DFT results

At the rev-vdW-DF2 level, β-CN₂Sr shows an atomic volume of 17.4 Å3/atom. In the lab, it shows a volume of 17.12 Å³/atom (293 K, diffraction). According to DFT-PBEsol, MgRh2Tl (Fm-3m) has a ρel-ph (T = 300 K, lowest-resistivity direction) of 5.27 micro-ohm cm, a ρ_max/ρ_min over crystal directions of 1.00, an electron-phonon resistivity at 77 K in the Ziman approximation of 0.94 micro-ohm cm, a relative temperature coefficient of the electron-phonon resistivity, d(ln ρ)/dT, at 300 K of 0.35 % per K, an electron momentum relaxation time at 300 K (Drude model) of 36.0 fs and an unscreened plasma energy ħω_p calculated with the PBEsol functional of 5.08 eV. At the GFN1-xTB (tight binding) level, CaF2-type NiSi₂ (sheared by +3% between the [001] and [110] axes) shows a frequency of the lowest Γ-point optical mode (negative values denote imaginary frequencies) of 166.7 1/cm. At the r²SCANh level, H₂Rh (Fm3̄m, cubic) shows an enthalpy of formation of -0.04 eV atom⁻¹. According to mBJ, CsF₆NaNi (F4̄3m, cubic) has a CBM effective mass of 8.12 m0. At the DFT-PBEsol level, AuIr (Pm3̄m, cubic) shows a D_calc of 20.87 g/cm3, an average distance from each atom to its closest neighbor of 2.719 Å, a unit-cell edge length a of 3.140 Å and an average nearest-neighbor distance at the 8-coordinate Au site of 2.719 Å. According to DFT-r2SCAN, B₂O₁₂Rb₃Ta₃ (P6̄2m, hexagonal) has an atomic volume of 13.4 Å3/atom. According to r²SCANh, chalcopyrite CuGaS2 (I-42d) has an atomic volume of 18.6 Å3/atom. Experimentally, it has a volume of 18.75 Å³/atom (diffraction). According to DFT (LDA), an ultrathin sheet of MoS₄W (Cm, monoclinic) (thickness of 2 layers) (remark: doubtful) has an E_vac − E_VBM of 5.51 eV. At the r²SCAN+U level, LiCrCl2F (Pmmm) shows a transport spin polarization for the optimal current direction of 0.0 %, a maximum altermagnetic spin splitting of 0.00 eV and an average altermagnetic (AM) splitting of opposite-spin bands of 0.000 eV. At the DFT (LDA) level, TaTe₂V (R3̄m, rhombohedral) shows a near-Fermi-level density of states (DOS, window half-width ≈ 0.2 eV) of 1.213 states/eV per atom and an average electron speed at the Fermi level of 3.097 10⁵ m/s. According to a calculation of effective masses (r²SCAN on HSE06+D3's structure, without spin-orbit coupling), Lu2Br2Cl (C2/m) has an average effective mass of holes of 6.55 m0, a m*_DOS,e of 3.42 m0, an electron effective mass along the lightest direction (r2SCAN) of 0.90 m0, an effective electron mass mn* in the direction of largest mass of 7.54 m0, a splitting between the lowest and next conduction bands at the conduction band minimum of 0.34 eV and a m*_DOS,h of 10.99 m0. At the DFT-PBEsol level, Al₇Zn (Fm3̄m, cubic) shows a D_calc of 3.31 g/cm3 and a DOS at EF of 0.31 per eV per atom. At the PET-OMAD-S (machine-learned potential) level, lime (CaO) (pressure: 4 GPa) shows an atomic volume of 13.1 Å3/atom. Measurements on CaO (Fm-3m) at ambient pressure find a volume of 13.97 Å³/atom (293 K, diffraction). According to TASK, rock-salt NaCl (Fm-3m) has a calculated band gap Eg of 8.80 eV. Experimentally, it has a band gap of 9.0 eV. At the r²SCAN with spin-orbit coupling level, F₆TlV (R3̄, rhombohedral) shows a VBM spin splitting (r2SCAN) of 0.000 meV, a Rashba parameter at the VBM (r2SCAN) of 0.00 eV Å, a r2SCAN spin splitting at the conduction band minimum of 0.000 meV, a CBM Rashba splitting parameter calculated with r²SCAN of 0.00 eV Å and a valley splitting energy at the top of the valence band with the r2SCAN meta-GGA of 0.000 meV. At the PW91 level, KTaO3 (Pm-3m) (-2% biaxial strain in the (001) plane) shows a calculated direct gap Eg,dir of 2.780 eV. When unstrained KTaO3 (Pm-3m) is measured, the smallest direct gap is 4.15 eV (295 K, spectroscopic ellipsometry). According to r²SCAN+rVV10, Br₃CsSn (Cmcm, orthorhombic) has an atomic volume of 36.2 Å3/atom. At the strained cells' stresses (r²SCAN) level, sulvanite Cu3NbSe4 (P-43m) shows a longitudinal elastic stiffness given to AMSET of 72 GPa. According to r²SCAN+rVV10, LiNaTe₂Zn (I4̄m2, tetragonal) has an atomic volume of 26.1 Å3/atom. According to RPBE, B₂CLuNi₂ (I4/mmm, tetragonal) has an atomic volume of 10.9 Å3/atom. According to DFT-r2SCAN, YFe3Co2 (P6/mmm) has an enthalpy of formation of -0.09 eV atom⁻¹. According to DFT-r2SCAN, NaRh2AsO6 (C2/m) has a D_calc of 5.19 g/cm3, a decomposition energy ΔEd (compound minus competing phases) of -10 meV atom⁻¹ and an E_coh per atom of 4.46 eV atom⁻¹. According to DFT-HSE06, B₂K₂O₆Ti (R3̄m, rhombohedral) has a calculated minimum direct band gap of 3.63 eV. At the DFT-r2SCAN level, Fe3As (Fm-3m) shows a D_calc of 8.33 g/cm3, a decomposition energy ΔEd (compound minus competing phases) of 129 meV atom⁻¹, an E_coh per atom of 4.15 eV atom⁻¹ and a DOS at EF of 0.66 per eV per atom. According to r²SCAN+rVV10, AgBrF₅ (P4/m, tetragonal) has an atomic volume of 18.4 Å3/atom. According to DFT-HSE06, NaAlTe2 (I-42d) has a calculated minimum direct band gap of 3.13 eV and a D_calc of 3.72 g/cm3. According to PET-OMAD, P₂PtSr (Cmcm, orthorhombic) has a MLIP-predicted thermal pressure coefficient αK_T at 300 K of 2.11 MPa/K. At the r²SCAN+rVV10 level, Mn₂O₃ (C2/m, monoclinic) shows an atomic volume of 10.5 Å3/atom. In experiments on Mn2O3 (Ia-3), the volume is 10.48 Å³/atom (diffraction). According to r²SCAN+rVV10, AlAsTe₂Zn₂ (P3m1, trigonal) has an atomic volume of 26.1 Å3/atom. At the DD-RSH-CAM with spin-orbit coupling level, TlInBr2 (Pmmn) shows a calculated band gap Eg of 2.41 eV. At the DFT-HSE06 level, half-Heusler BiLiMg shows a calculated minimum direct band gap of 1.12 eV. Experiment gives it a band gap of 0.4 eV (antifluorite type).